First-principles data

Q: What does r2SCAN give for ScGaN2 (P3m1, No. 156) (remark: without LO-TO splitting)?
A: The maximum zone-center phonon frequency (no LO-TO splitting) is 635 cm⁻¹.

Task: estimate the r2SCAN and r2SCAN+rVV10 result for Ag3VSeS3 (R3m, No. 160).
Answer: ε∞ 5.69, ionic permittivity 0.50, n 2.39, Δn 0.059, reflectivity below the band gap 0.168 and optical polarizability 30.7 Å³ per formula unit

Task: estimate the HSE06 result for the Gd2B4O9(100) surface (P-1, No. 2) (terminated by half a layer of B over O, from the bulk band edges).
Answer: surface EA 0.07 eV

Task: estimate the HSE06 + spin-orbit coupling result for electrons in YTeO3(NO3) (Cmce) (remark: The electrons are so heavy that they may hop rather than move in bands, which the calculation assumes).
Answer: 300 K Seebeck coefficient when doped to 1e+18 carriers per cubic centimeter -736 uV/K, 300 K Seebeck coefficient when doped to 1e+19 carriers per cubic centimeter -538 uV/K, 300 K Seebeck coefficient when doped to 1e+20 carriers per cubic centimeter -342 uV/K and 300 K Seebeck coefficient when doped to 1e+21 carriers per cubic centimeter -155 uV/K

Task: estimate the r2SCAN result for Sc2MnIr3Si4 (P-4m2, No. 115).
Answer: absolute local spin moment on Mn including SOC 3.16 Bohr magnetons

Task: estimate the HISS result for NbZr3C4 (Pmmm, No. 47) (in the unit cell of NbTi3C4).
Answer: calculated bandgap energy 0.00 eV

Task: estimate the r2SCAN+rVV10 result for LiSrInAs2 (C2/m, No. 12).
Answer: E_f -0.86 eV atom⁻¹

Task: estimate the r2SCAN result for potassium trimolybdate (C2/c, No. 15).
Answer: frequency of the most intense IR-active phonon 699 cm⁻¹, maximum IR mode intensity 1548 km/mol, total infrared intensity 8991 km/mol and wavenumber of the highest-lying longitudinal polar phonon 991 cm⁻¹

Task: estimate the HSE06 result for Cs2Na2CeO4 (C2/m, No. 12).
Answer: calculated minimum vertical gap between the valence and conduction bands 4.14 eV and calculated energy gap including spin-orbit interaction 4.02 eV

Task: estimate the r2SCAN+rVV10 with HSE06 band edges result for MgO (100) with a BaGeO3 (001) overlayer.
Answer: valence band offset Ev(BaGeO3) − Ev(MgO) -2.14 eV and conduction band offset Ec(BaGeO3) − Ec(MgO) -3.33 eV

Task: estimate the r2SCAN+D3(BJ)-ATM result for C16H11BrO (P21/c, No. 14).
Answer: hole effective mass (harmonic mean over directions) 4.806 m_e

Q: What does r2SCAN give for HfTi5N4 (C2/m, No. 12)?
A: The 5d orbital population per Hf atom (occupied states) is 2.4, the band center ε_5d − EF of occupied Hf states is -4.65 eV, the 3d orbital population per Ti atom (occupied states) is 2.7, the band center ε_3d − EF of occupied Ti states is -2.40 eV, the 2p orbital population per N atom (occupied states) is 4.1 and the band center ε_2p − EF of occupied N states is -5.51 eV.

Q: What does r2SCAN give for Ti2TaP2 (P4/mbm)?
A: The 400–700 nm absorption cross section per volume of a sphere in water in the small-particle limit is 16 μm²/μm³ and the 700–1350 nm absorption cross section per volume of a sphere in water in the small-particle limit is 4.6 μm²/μm³.

Measurements on TaB2 (P6/mmm) find a bulk modulus of 336.3 GPa (AlB2-type hexagonal, powder, equation of state from high-pressure X-ray diffraction).
Task: estimate the HSEsol result for AlB2-type TaB2 (P6/mmm).
Answer: K0 336 GPa

Task: estimate the r2SCAN result for SrPt2O4 (I41/a, No. 88).
Answer: 400–700 nm absorption cross section per volume of a sphere in water in the small-particle limit 13 μm²/μm³ and 700–1350 nm absorption cross section per volume of a sphere in water in the small-particle limit 29 μm²/μm³

Q: What does r2SCAN give for La2Fe2Ni15 (R-3m, No. 166)?
A: The calculated bandgap energy is 0.00 eV.

Task: estimate the HSE06 result for Ba3Ce2PuO9 (P-3m1, No. 164).
Answer: calculated bandgap energy 3.00 eV

Q: What does HSE06 give for VWIr4 (P2/c, No. 13) (2:2 superlattice)?
A: The D(E) averaged from about 0.4 eV below to about 0.4 eV above EF is 0.665 states/eV per atom.

Task: estimate the r2SCAN+rVV10 result for BaMoO3 (100) on Li3Sb (100), fit 2 (remark: this method failed a lab check: work of separation).
Answer: ideal work of separation 1.63 J m⁻²

In the lab, CuGeO3 (Pmma) shows a band gap of 3.5 eV (orthorhombic chain germanate, optical absorption).
Task: estimate the HSE06 result for orthorhombic copper germanate (Pmma, No. 51).
Answer: calculated bandgap energy 3.87 eV

Q: What does r2SCAN give for Fe2NiSi (I4/mmm, No. 139)?
A: The Fe 3d partial density of states at the Fermi level per eV per Fe atom is 0.36, the Ni 3d partial density of states at the Fermi level per eV per Ni atom is 0.25 and the Si 3p partial density of states at the Fermi level per eV per Si atom is 0.19.

Q: What does optB86b-vdW give for L12 TiPd3?
A: The D(E) averaged from about 0.4 eV below to about 0.4 eV above EF is 0.917 states/eV per atom.

Task: estimate the r2SCAN with HSE06 band edges result for zinc replacing scandium in cubic scandium fluoride.
Answer: unpaired electron count at charge +2 1, unpaired electron count at charge +1 0.00, unpaired electron count at charge 0 1 and unpaired electron count at charge -1 0.00

Task: estimate the r2SCAN result for MnFe (Cm, No. 8).
Answer: average Bader volume of Mn 12.4 Å³ and average Bader volume of Fe 12.9 Å³